DFT results

We ran r2SCAN on delafossite-type CuTaN2 and found that its electronic part of the relative permittivity (εel) is 13.4, its ε0 − ε∞ is 124, its refractive index n is 3.66, its refractive index anisotropy (Δn) is 0.406, its reflectivity below the band gap is 0.325 and its optical polarizability is 9.50 Å³ per formula unit.
When conduction electrons in Ba2 Br1 P7 (No. 11) is calculated with r2SCAN + SOC, the (S²σ/τ)_max at T = 300 K is 8.1 ×10¹⁰ W/(m K² s), the (S²σ/τ)_max at T = 600 K is 22 ×10¹⁰ W/(m K² s) and the (S²σ/τ)_max at T = 900 K is 31 ×10¹⁰ W/(m K² s).
When dolomite CaMgC2O6 (+0.5% [0001] uniaxial strain) is calculated with r2SCAN, the elastic strain energy is 0.028 meV per atom and the uniaxial stress (tension positive) is 0.446 GPa.
In experiments on OsSe2 (Pa-3), the volume is 17.52 Å³/atom (diffraction). When pyrite-type OsSe2 is calculated with r2SCAN, the average volume per atom is 17.8 Å^3/atom.
We ran r2SCAN on Cu3 F3 Mo1 O3 (No. 146) and found that its magnitude of e²qQ/h at the O site is 1.21 MHz, its highest O NQR frequency is 0.339 MHz, its Vzz(F) is 7.59 ×10²¹ V/m² and its quadrupole asymmetry parameter for fluorine is 0.47.
When the zinc thallium antimonide ZnTlSb (No. 62) is calculated with r2SCAN shifted to the HSE06 gap + SOC, the refractive index at 589 nm for light polarized along a is 6.00, the b-axis refractive index at 589 nm is 5.19 and the refractive index for 589 nm light polarised parallel to the c-axis is 6.18.
We ran rVV10 on a 2D slab of As1 S2 Sb2 (No. 12) (thickness 1 layer) and found that its cleavage energy Ecl is 0.57 J/m2.
When TiVIr6 (P-6m2) is calculated with PBEsol+DMFT, the maximum PM-phase persistent d-shell moment is 0.131 μB, the largest instantaneous d-shell magnetic moment is 1.829 μB and the mass enhancement factor is 1.044.
When a disordered solid solution of Cr0.25Ti0.75B2 (No. 191) is calculated with r2SCAN, the average volume per atom is 8.3 Å^3/atom.
When the strontium copper silver germanide SrCuAgGe2 (No. 119) is calculated with r2SCAN, the position of the reflectivity dip is 640 nm and the reflectance R(λ_dip) is 33 %.
We ran MS0 on TiAu2Al (P4/mmm) and found that its DOS near EF (about ±0.2 eV) is 0.456 states/eV per atom, its average vF is 6.243 10⁵ m/s, its electron spin polarization in an energy window around EF is 16.76 % and its maximum local spin moment is 0.805 μB.
We ran r2SCAN+U on the manganese tungsten oxide MnWO4 (No. 13) (300 K) and found that its a-axis lattice thermal conductivity of a single 100 nm grain is 3.8 W/m-K, its lattice thermal conductivity along the b axis within a single 100 nm grain is 2.6 W/m-K and its phonon thermal conductivity in the c direction inside one 100 nm grain is 5.8 W/m-K.